Simulation summary

[DFT-HSE06] HgGaAlS4 in I-4, tetragonal: computed lowest direct bandgap = 2.85 eV, computed E_g^SOC = 2.82 eV, computed minimum direct band gap with spin-orbit coupling = 2.82 eV
[DFT-r2SCAN] LaGaAl2 in Ama2: maximum ρλ over the transport axes = 38.1 ×10⁻¹⁶ Ω m²
[DFT-r2SCAN] Pd4AgAl in P4/mmm, tetragonal: n(Pd 4d) per atom summed over filled states = 9.4, palladium 4d band centre (filled states only, Fermi level at zero) = -2.73 eV, n(Ag 4d) per atom summed over filled states = 9.8, silver 4d band centre (filled states only, Fermi level at zero) = -4.28 eV, n(Al 3p) per atom summed over filled states = 2.1, aluminum 3p band centre (filled states only, Fermi level at zero) = -4.52 eV
[DFT-PBEsol] Bi3SbO2S4 in Cm, monoclinic: bulk modulus = 50 GPa
[PBE0] monoclinic HfO2 in P21/c, monoclinic, tungsten–hydrogen defect pair (W_Hf–H_i) (remark: some electrons of W_Hf–H_i(-2) may be the host's own): (1-/2-) thermodynamic transition level above the valence band edge = 5.40 eV
[DFT-r2SCAN] half-Heusler ScPdBi: calculated density = 8.805 g/cc, mean nearest-neighbor separation = 2.805 Å, lattice parameter a = 6.478 Å, avg. NN distance at the Sc site (4 neighbors) = 2.805 Å; vs observed: a = 6.43 Å (half-Heusler (MgAgAs type), single crystal, X-ray diffraction)
[DFT-r2SCAN] Ir8Ni in I4/mmm, tetragonal, uniaxial strain ε = +0.75% along [100]: volume = 13.9 Å³/atom
[r2SCAN+rVV10 and r2SCAN] ordered Mg0.75Zn0.25Se in P-43m, cubic: electron Fröhlich parameter α_e = 0.632, E_b (electron polaron) = 24 meV, electron polaron effective mass = 0.22 m_e, hole Fröhlich parameter α_h = 1.55, E_bind of the hole polaron = 61 meV, hole polaron effective mass = 1.6 m_e